First-principles data

[hybrid DFT (HSE06)] CdSi0.625Ge0.375As2 (space group No. 122), randomly mixed alloy: computed band-gap energy = 1.1 eV
[DFT (r2SCAN)] Ca7NbSi2N9 (space group P21/m): vibrational frequency with the highest IR intensity = 736 cm^-1, band strength A of the most intense IR absorption = 1621 km/mol, sum of IR intensities = 21544 km/mol, highest polar LO phonon frequency = 909 cm^-1
[DFT (r2SCAN)] Mg5CuGa4 (space group No. 123): per-atom electron population of the occupied Cu(3d) states = 9.8, occupied Cu 3d band center relative to the Fermi level = -3.30 eV, per-atom electron population of the occupied Ga(4s) states = 1.5, occupied Ga 4s band center relative to the Fermi level = -6.01 eV, per-atom electron population of the occupied Ga(4p) states = 2.8, occupied Ga 4p band center relative to the Fermi level = -3.06 eV
[DFT (r2SCAN)] AlTaO4 (space group No. 12), 300 K: lattice heat conductivity = 18 W/m·K, isotope-pure lattice thermal conductivity (LTC) = 18 W/m·K, phonon thermal conductivity κph in grains of size 100 nm = 8.4 W/m·K, thermal diffusivity due to phonons = 7.2 mm²/s, isochoric volumetric heat capacity = 2.47 MJ/(m³ K), heat-capacity-weighted anharmonic linewidth (% of frequency) = 1.3 [lab value: thermal conductivity 3.9 W/(m K) (polycrystal, 94.5% dense, 298 K, laser flash with DSC heat capacity)]
[DFT (r2SCAN)] Ca4InSnN2 (space group Amm2): elastic stiffness C44 = 25.5 GPa, elastic stiffness C55 = 50.7 GPa, elastic stiffness C66 = 35.6 GPa
[DFT (PBEsol)] Ti12AgZn3 (space group No. 123), Au substitutional on Zn (site 2 of 2), 1/6 substitution: density of states within about 0.4 eV of the Fermi energy = 1.330 states/eV per atom
[DFT (PBEsol)] ScHf2As (space group No. 63) (remark: without LO-TO splitting): highest phonon wavenumber at q = 0 (without LO–TO splitting) = 230 cm^-1
[DFT (r2SCAN)] La2Ge3Si (space group Imm2): bulk modulus = 71 GPa
[r2SCAN+U] Na4Fe3AlO8 (space group No. 1): conduction-band density-of-states effective mass = 17 m0, effective DOS Nc (T = 300 K) = 1.7e+21 cm^-3, energy difference from the first conduction band to the next with the same spin = 0.00 eV, mh* = 11 m0, hole density-of-states effective mass = 9.5 m0, effective density of states for holes at T = 300 K = 7.3e+20 cm^-3
[r2SCAN, from the optical spectrum] Ag3In8Ga (space group No. 221): plasma frequency of the conduction electrons = 6.36 eV
[DFT (PBEsol)] ordered LiGa0.5Al0.5O2 (space group No. 31) (remark: doubtful): mh* (harmonic average over directions) = 2.499 m0
[HSE06+BSE] ordered Ba0.5Sr0.5Cl2 (space group No. 123), ε_biax = +2.4% in the (110) plane: binding energy of the first direct exciton = 0.810 eV, excitation energy of the lowest-lying bright excitonic state = 5.648 eV, 589 nm refractive index with excitonic contributions included = 1.844